First-principles data

BiSbSe$_3$, sheet, untwisted bilayer, Se over a subsurface Se site of the other layer
functional: HSE06
calculated minimum direct band gap: 0.847 eV

AgBS3 (P21/c)
functional: r²SCAN
formation energy from the elements: -0.3 eV per atom

zinc-blende SZn, at 4.5 gigapascals
functional: PW91
electron effective mass m*: 0.19 m0
lab value: SZn (cubic, F-43m) at ambient pressure: electron mass = 0.34 m_e

Al$_4$Zr$_5$ (P6$_3$/mcm, #193)
functional: r²SCAN
volume: 20 Å3/atom

NbMo2 (I4/mmm)
functional: GGA-PBE
lowest Γ-point phonon frequency excluding acoustic modes (imaginary reported as negative): 186.1 cm⁻¹

ordered Ta$_{0.25}$Nb$_{0.75}$C (Pm$\bar{3}$m, #221)
functional: PET-OMAD-S (machine-learned potential)
compression modulus: 278 GPa

Cs$_3$P$_3$Rb$_2$Th (C2/m, #12), temperature: 300
functional: Boltzmann equation in r²SCAN+rVV10
mean κ$_{lat}$ at T = 300 K obtained by solving the phonon Boltzmann equation with r2SCAN force constants: 0.32 W/(m K)

OsSSb (P2$_1$/c, #14), (001) surface plane, t$_{film}$ = 5.8 Å
functional: HSE06
workfunction: 4.9 eV

C$_4$N$_4$NiZn (I$\bar{4}$m2, #119)
functional: GGA-PBE
theoretical density: 1.61 g/cm³
signed distance to the hull of all other phases (positive above): 269 meV atom⁻¹
crystal binding energy relative to isolated atoms: 5.63 eV per atom

C$_2$TaTi (P4/mmm, #123)
functional: GGA-PBEsol
theoretical density: 10.03 g/cm³
avg. NN distance r$_{NN}$: 2.184 Å
a-axis lattice constant: 3.095 Å
c: 4.369 Å
average distance from the Ti site to its 6 nearest neighbors: 2.187 Å

AlCu (P$\bar{1}$, #2), under uniaxial strain of +2% in the [001] direction, other dimensions fixed
functional: r²SCAN
calculated electronic band gap: 0.0 eV
lab value: unstrained AlCu (body-centered orthorhombic): band gap = 0 eV (metallic, no gap)

CuO$_2$Rb (Cmcm, #63)
functional: r²SCAN
theoretical density: 3.87 g/cm³
signed distance to the hull of all other phases (positive above): -79 meV atom⁻¹
crystal binding energy relative to isolated atoms: 3.72 eV per atom

NbOsSn (F$\bar{4}$3m, #216)
functional: r²SCAN
theoretical density: 11.07 g/cm³
signed distance to the hull of all other phases (positive above): 73 meV atom⁻¹
crystal binding energy relative to isolated atoms: 6.03 eV per atom
Fermi-level density of states: 1.20 per eV per atom

ordered ScIn$_{0.5}$Ga$_{0.5}$ (Pmmm, #47)
functional: r²SCAN
theoretical density: 5.57 g/cm³
signed distance to the hull of all other phases (positive above): 47 meV atom⁻¹
crystal binding energy relative to isolated atoms: 3.90 eV per atom
Fermi-level density of states: 0.58 per eV per atom

ordered Cd$_{0.5}$Zn$_{0.5}$Se (P$\bar{4}$m2, #115)
functional: r²SCAN+SOC
calculated minimum direct band gap: 1.240 eV
lab value: Cd0.5Zn0.5Se (alloy, F-43m): band gap = 2.1 eV (experimental value quoted from Adachi's 2009 compilation)

ordered SrHf$_{0.5}$Ti$_{0.5}$O$_3$ (P2$_1$/c, #14)
functional: r²SCAN+U
theoretical density: 6.45 g/cm³
signed distance to the hull of all other phases (positive above): 10 meV atom⁻¹

F$_4$KMnNa (I4mm, #107)
functional: PW91
maximum site-projected spin moment: 4.493 Bohr magnetons

half-Heusler HfNiSi, -2.25% biaxial strain parallel to (001), zero out-of-plane strain
functional: GGA-PBE
remark: doubtful
low-frequency dielectric constant: 24

rhombohedral B$_2$Mo, biaxial ε$_∥$ = +1.5%, (0001) plane
functional: GGA-PBE
DOS near E$_F$ (about ±0.2 eV): 0.311 states/eV per atom

AgCrSe$_2$ (R3m, #160)
functional: r²SCAN
formation energy from the elements: -0.6 eV per atom

HfN (P6$_3$mc, #186), (11$\bar{2}$0) surface plane, t$_{film}$ = 8.6 Å
functional: GGA-PBE
remark: doubtful: it includes the strain energy of another functional's geometry
γ$_{surf}$: 1.1 J/m²

BeGaMnNi (F$\bar{4}$3m, #216)
functional: r²SCAN
volume: 12 Å3/atom

BrCl$_4$Cs$_3$Mg (I4/mcm, #140)
functional: a fit to the RPA's screening (on r²SCAN's bands)
inverse screening length: 1.22 Å⁻¹

AlITe (Pnnm, #58)
functional: r²SCAN+rVV10
theoretical density: 4.33 g/cm³
signed distance to the hull of all other phases (positive above): 7 meV atom⁻¹
crystal binding energy relative to isolated atoms: 3.21 eV per atom

Mo$_3$Nb (P4/mmm, #123)
functional: PET-OMat-S (machine-learned potential)
lowest Γ-point phonon frequency excluding acoustic modes (imaginary reported as negative): 157.2 cm⁻¹

Ni3Si (Pm-3m), +1.6% uniaxial strain along [111]
functional: LDA
lowest Γ-point phonon frequency excluding acoustic modes (imaginary reported as negative): 202.3 cm⁻¹

C$_6$Ge$_2$Pb$_3$Si (P31m, #157), neutral Pb monovacancy (VPb), supercell size: 36 atoms
functional: GGA-PBE
mean radial shift ⟨Δr⟩ of the defect's first neighbours (negative if inward): -0.039 Å
maximum host-atom displacement: 0.190 Å

Ba$_2$K$_4$OSb$_2$ (I4/mmm, #139)
functional: r²SCAN
magnetic moment: 0.0 μB per atom

GaHf$_2$Sb$_3$ (P$\bar{4}$m2, #115), (111) surface plane
functional: r²SCAN
γ$_{surf}$: 1.0 J/m²

AlGa$_2$N$_3$ (I$\bar{4}$m2, #119)
functional: r²SCAN
volume: 11 Å3/atom

delafossite AgScO2 (R-3m)
functional: HSE06
E$_g$^HSE06: 3.51 eV
lab value: optical gap = 3.8 eV (powder, diffuse reflectance)

AlCoH$_6$ (R$\bar{3}$, #148)
functional: r²SCAN
magnetic moment: 0.0 μB per atom